Calculated properties

Formula	Space group	System	Theory	Result	observed
chromic arsenate	Cmcm, #63	element: Cr	PBEsol+U+V (U and V by linear response)	highest PBEsol+U+V on-site magnetic moment 2.45 μ_B	-
PtMg	Pm-3m, #221	-	r²SCAN	formation energy per atom -0.9 eV/atom	PtMg (P213): formation enthalpy = -157 kJ/mol, or -0.816 eV per atom (at 298 K, by solution calorimetry)